DFT results

Compound; Symmetry; Case; Method; Remark; Result; measured
ordered Sc0.75Al0.25N; I4/mmm; +0.5% (001) biaxial strain; PBEsol; -; "Voigt–Reuss–Hill shear modulus 162.4 GPa; E_Hill 388.4 GPa; elastic constant C11 384.4 GPa; elastic constant C12 106.6 GPa; elastic constant C13 124.9 GPa"; -
rock-salt potassium hydride; -; -; PBE; -; "Voigt–Reuss–Hill shear modulus 10.92 GPa; E_Hill 26.17 GPa; elastic constant C11 30.25 GPa; elastic constant C12 6.58 GPa; elastic constant C44 10.34 GPa"; -
rock-salt lithium chloride; -; -; PBEsol; -; "Voigt–Reuss–Hill shear modulus 23.99 GPa; E_Hill 58.69 GPa; elastic constant C11 64.36 GPa; elastic constant C12 20.87 GPa; elastic constant C44 25.61 GPa"; shear modulus 20.04 GPa (rock salt, 300 K, Hill average of measured single-crystal constants, ultrasonic pulse), Young's modulus 47.97 GPa (NaCl structure, polycrystal, 298 K, Voigt-Reuss-Hill average of single-crystal constants, from single-crystal elastic constants), C11 49.4 GPa (300 K), C12 22.8 GPa (NaCl structure, single crystal, 298 K, adiabatic, ultrasonic), C44 24.6 GPa (single crystal, 300 K)
Al4RuCo3; Im-3m; -; PET-OMAD-S (machine-learned potential); -; "Voigt–Reuss–Hill shear modulus 120.9 GPa; E_Hill 298.1 GPa; frequency of the highest optical mode at Γ in the computed cell 415.3 cm^-1; mixing enthalpy with respect to Pm-3m RuAl and Pm-3m CoAl -13.82 meV per atom; ν (Hill average) 0.233; longitudinal acoustic velocity (polycrystalline average) 7.148 km s⁻¹"; -
NbNaS2; P6_3/mmc; -; PET-OMAD-S (machine-learned potential); -; "Voigt–Reuss–Hill shear modulus 47.22 GPa; E_Hill 117.6 GPa; elastic constant C11 154.9 GPa; elastic constant C12 58.05 GPa; elastic constant C13 34.94 GPa; elastic constant C33 134.0 GPa"; -
BaSrZrTiO6; Pmm2; -; rigid-ion Morse (force field); doubtful; "Voigt–Reuss–Hill shear modulus 95.26 GPa; E_Hill 241.2 GPa; frequency of the highest optical mode at Γ in the computed cell 901.2 cm^-1; ν (Hill average) 0.266; longitudinal acoustic velocity (polycrystalline average) 7.267 km s⁻¹; shear sound speed (polycrystalline) 4.101 km s⁻¹"; -
AlCuPt2; P3m1; -; EAM (force field); -; "Voigt–Reuss–Hill shear modulus 46.75 GPa; E_Hill 127.8 GPa; elastic constant C11 264.9 GPa; elastic constant C12 162.4 GPa; elastic constant C13 108.7 GPa; elastic constant C33 195.3 GPa"; -
cubic lithium sulphide; -; 15 GPa; PET-OMAD-S (machine-learned potential); -; "Voigt–Reuss–Hill shear modulus 49.02 GPa; E_Hill 123.7 GPa; elastic constant C11 143.6 GPa; elastic constant C12 58.21 GPa; elastic constant C44 53.74 GPa; ν (Hill average) 0.262"; -
B3PAsSb; Imm2; -; PET-OMAD-S (machine-learned potential); -; "Voigt–Reuss–Hill shear modulus 95.69 GPa; E_Hill 230.8 GPa; ν (Hill average) 0.206; calculated Vickers hardness (empirical relation) 14.45 GPa; longitudinal acoustic velocity (polycrystalline average) 7.131 km s⁻¹; shear sound speed (polycrystalline) 4.338 km s⁻¹"; -
InLuLi2O4; I-4m2; -; PBE; -; "Voigt–Reuss–Hill shear modulus 42.52 GPa; E_Hill 110.6 GPa; elastic constant C11 190.6 GPa; elastic constant C12 162.9 GPa"; -
GaBAs2; P-4m2; -; PBEsol; -; "Voigt–Reuss–Hill shear modulus 67.26 GPa; E_Hill 163.6 GPa; elastic constant C11 192.3 GPa; elastic constant C12 29.03 GPa; elastic constant C13 60.95 GPa"; -
α′-InAg3; -; 5 GPa; PET-OMAD-S (machine-learned potential); -; "Voigt–Reuss–Hill shear modulus 27.47 GPa; E_Hill 76.80 GPa; elastic constant C11 141.4 GPa; elastic constant C12 116.9 GPa; elastic constant C44 46.71 GPa; ν (Hill average) 0.398"; InAg3 (alloy, P63/mmc) at ambient pressure: Young's modulus 82.3 GPa (303 K, nanoindentation)